Computed values

LDA gives Na2AuSn (F-43m) a volume of 20 Å³ per atom.
MACE-MPA-0+D3(BJ) (machine-learned potential) gives MgZnTe2 (P-4m2) (-1.5% biaxial strain parallel to (001)) an energy relative to the unstrained cell of 1.834 meV/atom and a mean in-plane stress, positive in tension of -0.649 GPa.
GGA-PBEsol gives fcc La (Fm-3m) (+2% biaxial strain in the (001) plane) a volume of 34 Å³ per atom. In experiments on unstrained La (Fm-3m), the volume is 37.13 Å³/atom (diffraction).
r²SCAN gives Pb2ThO4 (P4/nmm) an energy of formation of -2.5 eV per atom.
PET-OMAD, quasi-harmonic to first order (on a structure that the potential relaxed and DFT didn't) predicts that L21 Ru2NbAl has a mean linear thermal expansion at 300 K by a learned potential of 6.5 10⁻⁶/K, a mean linear thermal expansion from 300 to 1000 K by a learned potential of 7.0 10⁻⁶/K, a mean Grüneisen parameter at 300 K by a learned potential of 1.70, a thermal expansion along a at 300 K by a learned potential of 6.5 10⁻⁶/K, a thermal expansion along b at 300 K by a learned potential of 6.5 10⁻⁶/K and a thermal expansion along c at 300 K by a learned potential of 6.5 10⁻⁶/K.
r2SCAN+rVV10 predicts that NdPtAsO (Pmmn) (remark: 4f moments left out) has a net moment of 0.0 μB per atom.
SevenNet-l3i5 (machine-learned potential) predicts that NbC (P-6m2) has a lowest optical phonon at the zone centre (negative if imaginary) of 402.6 cm⁻¹.
r2SCAN+rVV10 predicts that CuHgSBr (Pmma) has a density of 6.65 g/cm³, an energy above competing phases of 26 meV/atom and a cohesive energy of 2.72 eV/atom. As measured, CuHgSBr (orthorhombic) has a density of 6.6 g/cm³ (298 K, calculated from X-ray cell).
r²SCAN gives SrIn2 (P6_3/mmc) (remark: doubtful) a resistivity at 300 K of 40 μΩ cm.
r²SCAN gives Li2AuO2 (I4/mmm) a net moment of 0.0 μB per atom.
HSE06+D3 gives Ag2MnCl4 (Cmmm) an energy of formation of -1.1 eV per atom.
r2SCAN+U predicts that Ag6Cr2O9 (Fm-3m) has an energy of formation of -0.9 eV per atom.
r²SCAN predicts that Sr2SiSe4 (P21/m) has a net moment of 0.0 μB per atom.
PBE0@PBE gives HfSnO4 (Cmmm) (uniaxial strain ∥ [010]: +2%) a calculated band gap of 4.9 eV.
GGA-PBEsol predicts that löllingite-type RuAs2 (-1% biaxial strain parallel to (001)) has a calculated smallest direct gap of 0.806 eV.
PET-OMAD-S (machine-learned potential) gives L12 LiAl3 a shear modulus (Hill average) of 41.89 GPa, a Young's modulus (Hill average) of 101.8 GPa, an elastic constant C11 of 113.9 GPa, an elastic constant C12 of 32.54 GPa, an elastic constant C44 of 42.73 GPa and a highest zone-centre vibration of the computed cell of 370.7 cm⁻¹.
r2SCAN+rVV10 gives Al2Si2O5(OH)4 (P1) an energy of formation of -2.5 eV per atom. Experimentally, it has a formation enthalpy of -4096 kJ/mol (kaolinite, 298 K).
GGA-PBEsol gives MnP-type NiSi (Pnma) (+1.12% shear strain between [100] and [010]) a calculated band gap of 0.0 eV. Experiment gives unstrained NiSi (Pnma) a band gap of 0 eV (metallic, no gap).
r2SCAN+rVV10 predicts that Li2SiTeO6 (P-31c) has a volume of 10 Å³ per atom.
phonons alone in r2SCAN, at 300 K predicts that Pd2CuZn (Fm-3m) has a mean free path of electrons at 300 K in r2SCAN of 60.4 nm.
r²SCAN gives Fe5HfS8 (R-3m) a density of 4.63 g/cm³, an energy above competing phases of 35 meV/atom, a cohesive energy of 4.59 eV/atom and a states at Fermi level of 0.36 per eV per atom.
PET-OMAD-S+D3(BJ) (machine-learned potential) predicts that normal spinel MgAl2O4 (-1.5% biaxial strain parallel to (001)) has an energy relative to the unstrained cell of 3.408 meV/atom and a mean in-plane stress, positive in tension of -3.807 GPa.
r²SCAN predicts that ScMnNi (Imma) has a density of 5.85 g/cm³, an energy above competing phases of -19 meV/atom, a cohesive energy of 4.32 eV/atom and a states at Fermi level of 0.57 per eV per atom.
r2SCAN+rVV10 predicts that Li2Al2SeSCl4 (P-1) has a density of 2.46 g/cm³, an energy above competing phases of 45 meV/atom and a cohesive energy of 3.86 eV/atom.